Na₂Cd₂TeO₆ (space group C2/m, monoclinic) by rev-vdW-DF2 -> volume 13.8 Å³ per atom
Cs₃Pu₂ZrSe₆ (space group C2/m, monoclinic) by r²SCAN+rVV10 -> volume 31.9 Å³ per atom
BaPtGa3 (space group I4mm) by AM05 -> volume 21.3 Å³ per atom
Ni₃Cu₃Ga₂ (space group Pmmm, orthorhombic), (010) plane strained biaxially by -3% by DFT-PBEsol -> volume 11.1 Å³ per atom
MgPb₃SnSe₅ (space group R3m, rhombohedral) by N12 -> volume 26.7 Å³ per atom
In₃CrS₆ (space group R3, rhombohedral) by DFT-r2SCAN -> volume 20.9 Å³ per atom
niobium gallium carbide (space group R3m, rhombohedral) by DFT-r2SCAN -> volume 14.4 Å³ per atom
Au₅Ag (space group P6̄2m, hexagonal) by PET-OMat-S (machine-learned potential) -> volume 18.0 Å³ per atom
sodium trivanadate (space group P2₁/m, monoclinic) by DFT-r2SCAN -> volume 13.1 Å³ per atom; vs experiment: volume 14.65 Å³/atom (diffraction)
VNiGe (space group Pnma, orthorhombic) by DFT-r2SCAN -> volume 13.2 Å³ per atom
Ni₄In₂SnSb (space group Pm, monoclinic) by DFT-r2SCAN -> volume 16.1 Å³ per atom
BaLuCo₄O₇ (space group Cc, monoclinic) by r²SCAN+U -> volume 13.4 Å³ per atom
YCoGa₅ (space group P4/mmm, tetragonal) by DFT-r2SCAN -> volume 16.9 Å³ per atom
Sr5O2(AsO3)(AsO4) (space group P21) by DFT-HSE06 -> volume 17.2 Å³ per atom
AgHg₂AlSe₂S₂ (space group Cm, monoclinic) by MS0 -> volume 25.4 Å³ per atom
Rb₂PbAs₂ (space group Ibam, orthorhombic) by DFT-PBEsol -> volume 37.4 Å³ per atom